Calculated properties

With r²SCAN, we obtain for ScZr<sub>2</sub>Cu<sub>4</sub>Si<sub>4</sub> (scandium zirconium copper silicide) (space group Immm, no. 71) a convex hull distance ΔE<sub>hull</sub> of 16 meV atom⁻¹, an E<sub>coh</sub> of 5.14 eV per atom, a DOS(E<sub>F</sub>) of 0.35 per eV per atom, an unrenormalized Sommerfeld coefficient γ<sub>0</sub> of 8.9 mJ/(mol K²) and a density ρ of 6.01 g/cm³.
With r2SCAN, quasi-harmonic to first order, at constant pressure, with the electrons' part, if any, we obtain for h-MgO (space group P63/mmc) a constant-pressure heat capacity C<sub>p</sub> at 300 K computed with the r2SCAN functional of 36.8 J/(mol K). In the lab, MgO (periclase, Fm-3m) shows a heat capacity of 37.15 J/(mol K) (298 K).
With r²SCAN, we obtain for Au5In6 (space group C2/m) a convex hull distance ΔE<sub>hull</sub> of 97 meV atom⁻¹, an E<sub>coh</sub> of 3.06 eV per atom, a DOS(E<sub>F</sub>) of 0.39 per eV per atom, an unrenormalized Sommerfeld coefficient γ<sub>0</sub> of 10.2 mJ/(mol K²), a density ρ of 10.3 g/cm³ and a DFT+SOC formation energy of -0.194 eV per atom.
With r²SCAN, we obtain for the Mg-Au-Al compound MgAu<sub>5</sub>Al (space group P4/mmm, no. 123) a convex hull distance ΔE<sub>hull</sub> of 52 meV atom⁻¹, an E<sub>coh</sub> of 3.52 eV per atom, a DOS(E<sub>F</sub>) of 0.33 per eV per atom, an unrenormalized Sommerfeld coefficient γ<sub>0</sub> of 5.46 mJ/(mol K²), a density ρ of 13.75 g/cm³ and a DFT+SOC formation energy of -0.331 eV per atom.
With PET-OMAD-S (machine-learned potential), we obtain for MgZrIrAl (space group F-43m) a lowest Γ-point phonon frequency excluding acoustic modes (imaginary reported as negative) of 137.6 cm-1, a mean linear thermal expansivity at 300 K of 9.968 10⁻⁶/K, a Grüneisen γ(300 K) of 1.813, an isobaric heat capacity C<sub>p</sub> at T = 300 K of 92.48 J/(mol K) and a 298.15 K entropy of 121.80 J/(mol K).
With r²SCAN, we obtain for Y<sub>2</sub>Rh<sub>3</sub>CuGe<sub>4</sub> (yttrium rhodium copper germanide) (space group P-4m2, no. 115) a convex hull distance ΔE<sub>hull</sub> of 82 meV atom⁻¹, an E<sub>coh</sub> of 5.17 eV per atom, a DOS(E<sub>F</sub>) of 0.55 per eV per atom, an unrenormalized Sommerfeld coefficient γ<sub>0</sub> of 13.0 mJ/(mol K²) and a density ρ of 7.98 g/cm³.
Calculations on La<sub>2</sub>VWN<sub>4</sub> (lanthanum vanadium tungsten nitride) (space group Pmma, no. 51) (superlattice, 2/2 stacking) with PBEsol+DMFT yield a γ of 11.240 mJ/(mol K²).
With r²SCAN, we obtain for Zn2GaTaN4 (space group Pmn21) a vibrational entropy S<sub>vib</sub> at T = 50 K of 10.4 J/(mol K), a vibrational entropy S<sub>vib</sub> at T = 100 K of 41.6 J/(mol K), a vibrational entropy S<sub>vib</sub> at T = 200 K of 104.0 J/(mol K), a vibrational entropy S<sub>vib</sub> at T = 298 K of 156.8 J/(mol K), a vibrational entropy S<sub>vib</sub> at T = 600 K of 274.4 J/(mol K) and a vibrational entropy S<sub>vib</sub> at T = 1000 K of 371.2 J/(mol K).
Calculations on yttrium orthoaluminate (YAlO3) (space group R-3c, no. 167) with r2SCAN, harmonic yield a band-edge frequency ratio f<sub>upper</sub>/f<sub>lower</sub> of the first phononic bandgap calculated with r2SCAN (1 if no gap exists) of 1, a ZPVE (r²SCAN) of 74.6 meV atom⁻¹ and a harmonic vibrational entropy at 298 K from r2SCAN of 84.5 J/(mol K).
With PBEsol+DMFT, we obtain for 1T-vanadium disulfide (VS2) (pressure: 1.5 GPa) a γ of 7.134 mJ/(mol K²).
Calculations on ZrTe2 (space group C2/m) with r2SCAN+rVV10 yield a convex hull distance ΔE<sub>hull</sub> of 80 meV atom⁻¹, an E<sub>coh</sub> of 4.64 eV per atom, a DOS(E<sub>F</sub>) of 0.08 per eV per atom, an unrenormalized Sommerfeld coefficient γ<sub>0</sub> of 0.57 mJ/(mol K²), a density ρ of 6.17 g/cm³ and a DFT+SOC formation energy of -0.972 eV per atom. Experimentally, ZrTe2 (P-3m1) has a cohesive energy of 4.58 eV per atom (heats of formation), a density of 6.38 g/cm³ and a formation enthalpy of -294.1 kJ/mol (powder, 298.15 K, fluorine combustion calorimetry).
Calculations on InGa4 (space group Fmmm) with r²SCAN yield a convex hull distance ΔE<sub>hull</sub> of 125 meV atom⁻¹, an E<sub>coh</sub> of 2.63 eV per atom, a DOS(E<sub>F</sub>) of 0.35 per eV per atom, an unrenormalized Sommerfeld coefficient γ<sub>0</sub> of 4.10 mJ/(mol K²) and a density ρ of 6.65 g/cm³.
Calculations on wurtzite ZnSe (space group P63mc) with PET-OMAD-S (machine-learned potential) yield a 298.15 K entropy of 72.78 J/(mol K). In the lab, ZnSe (F-43m) shows a standard entropy of 16.8 cal/(mol K) (298 K).
With PBEsol+DMFT, we obtain for VHfS3Se (space group P3m1) a γ of 33.144 mJ/(mol K²).
Calculations on CoPdB<sub>2</sub> (cobalt palladium boride) (space group P2<sub>1</sub>/c, no. 14) (uniaxial strain ε = +2% along [010]) with PBEsol+DMFT yield a γ of 7.704 mJ/(mol K²).
Calculations on CoNi<sub>2</sub>InN (cobalt nickel indium nitride) (space group P4/mmm, no. 123) with r²SCAN yield a convex hull distance ΔE<sub>hull</sub> of 42 meV atom⁻¹, an E<sub>coh</sub> of 4.32 eV per atom, a DOS(E<sub>F</sub>) of 0.53 per eV per atom, an unrenormalized Sommerfeld coefficient γ<sub>0</sub> of 6.30 mJ/(mol K²) and a density ρ of 8.97 g/cm³.
With r²SCAN, we obtain for the Mo-Ni-Ru compound MoNi<sub>4</sub>Ru (space group C2/m, no. 12) a convex hull distance ΔE<sub>hull</sub> of 66 meV atom⁻¹, an E<sub>coh</sub> of 5.06 eV per atom, a DOS(E<sub>F</sub>) of 1.00 per eV per atom, an unrenormalized Sommerfeld coefficient γ<sub>0</sub> of 14.10 mJ/(mol K²) and a density ρ of 10.16 g/cm³.
With r²SCAN, we obtain for YAlWO6 (space group P-31c) a constant-volume heat capacity (Cv, 50 K) of 21.6 J/(mol K), a constant-volume heat capacity (Cv, 100 K) of 58.5 J/(mol K), a constant-volume heat capacity (Cv, 200 K) of 123.3 J/(mol K), a constant-volume heat capacity (Cv, 298 K) of 162.0 J/(mol K), a constant-volume heat capacity (Cv, 600 K) of 204.3 J/(mol K) and a constant-volume heat capacity (Cv, 1000 K) of 216.9 J/(mol K).
With PBEsol+DMFT, we obtain for copper(II) selenide (CuSe) (space group I4/m, no. 87) (in the AuSe lattice) a γ of 1.574 mJ/(mol K²).
With r²SCAN, we obtain for SrRh<sub>5</sub>P<sub>2</sub> (strontium rhodium phosphide) (space group Immm, no. 71) a convex hull distance ΔE<sub>hull</sub> of 0.0 meV atom⁻¹, an E<sub>coh</sub> of 5.24 eV per atom, a DOS(E<sub>F</sub>) of 0.42 per eV per atom, an unrenormalized Sommerfeld coefficient γ<sub>0</sub> of 7.92 mJ/(mol K²) and a density ρ of 8.74 g/cm³.
Calculations on AgAu8Ge2 (space group C2/m) with r²SCAN yield a convex hull distance ΔE<sub>hull</sub> of 96 meV atom⁻¹, an E<sub>coh</sub> of 3.38 eV per atom, a DOS(E<sub>F</sub>) of 0.30 per eV per atom, an unrenormalized Sommerfeld coefficient γ<sub>0</sub> of 7.8 mJ/(mol K²), a density ρ of 15.12 g/cm³ and a DFT+SOC formation energy of 0.074 eV per atom.
Calculations on Co2Cu3Al3 (space group Pmmm) with PBEsol+DMFT yield a γ of 17.984 mJ/(mol K²).
Calculations on beta-CoGa with PBEsol+DMFT yield a γ of 3.758 mJ/(mol K²).
With r²SCAN, we obtain for the W-Co-Ni compound WCoNi<sub>4</sub> (space group C2/m, no. 12) a convex hull distance ΔE<sub>hull</sub> of 60 meV atom⁻¹, an E<sub>coh</sub> of 5.21 eV per atom, a DOS(E<sub>F</sub>) of 0.61 per eV per atom, an unrenormalized Sommerfeld coefficient γ<sub>0</sub> of 8.64 mJ/(mol K²), a density ρ of 11.67 g/cm³ and a DFT+SOC formation energy of 0.011 eV per atom.
Calculations on a-Ge<sub>14</sub>Sb<sub>22</sub>Se<sub>64</sub> (at.%) with r2SCAN+rVV10 (remark: a learned potential made the glass) yield a S<sub>vib</sub> at T = 300 K of 5.14 k_B per atom and a zero-point vibrational energy of 25.1 meV atom⁻¹.
With r²SCAN, we obtain for SrRh<sub>2</sub>Si<sub>2</sub> (strontium rhodium silicide) (space group I4/mmm, no. 139) a convex hull distance ΔE<sub>hull</sub> of 0.0 meV atom⁻¹, an E<sub>coh</sub> of 5.39 eV per atom, a DOS(E<sub>F</sub>) of 0.26 per eV per atom, an unrenormalized Sommerfeld coefficient γ<sub>0</sub> of 3.10 mJ/(mol K²) and a density ρ of 6.46 g/cm³.
Calculations on A15 trivanadium silicide (V3Si) (space group Pm-3n, no. 223) (uniaxial strain ε = -1.5% along [111]) with PBEsol+DMFT yield a γ of 23.420 mJ/(mol K²). In the lab, unstrained V3Si (A15, Pm-3n) shows a Sommerfeld coefficient of 55.2 mJ/(mol K²) (normal state extrapolated to 0 K, specific heat).
With r²SCAN, we obtain for ScVN<sub>2</sub> (scandium vanadium nitride) (space group R-3m, no. 166) a convex hull distance ΔE<sub>hull</sub> of 53 meV atom⁻¹, an E<sub>coh</sub> of 6.28 eV per atom, a DOS(E<sub>F</sub>) of 0.21 per eV per atom, an unrenormalized Sommerfeld coefficient γ<sub>0</sub> of 2.00 mJ/(mol K²) and a density ρ of 5.14 g/cm³.
Calculations on L10 VRh (shear strain of +2.25% between the [110] and [001] directions) with PBEsol+DMFT yield a γ of 7.246 mJ/(mol K²).
Calculations on Ru2SiB2 (space group I4/mmm) with r²SCAN yield a convex hull distance ΔE<sub>hull</sub> of 0.0 meV atom⁻¹, an E<sub>coh</sub> of 6.39 eV per atom, a DOS(E<sub>F</sub>) of 0.17 per eV per atom, an unrenormalized Sommerfeld coefficient γ<sub>0</sub> of 2.05 mJ/(mol K²) and a density ρ of 8.10 g/cm³.
With r²SCAN, we obtain for YZr4Ir5 (space group P4/mmm) a convex hull distance ΔE<sub>hull</sub> of 81 meV atom⁻¹, an E<sub>coh</sub> of 7.13 eV per atom, a DOS(E<sub>F</sub>) of 0.72 per eV per atom, an unrenormalized Sommerfeld coefficient γ<sub>0</sub> of 16.9 mJ/(mol K²), a density ρ of 12.76 g/cm³ and a DFT+SOC formation energy of -0.862 eV per atom.
Calculations on La2Ni2SnSiAs2 (space group P4mm) (-1% biaxial strain in the (001) plane) with PBEsol+DMFT yield a γ of 11.704 mJ/(mol K²).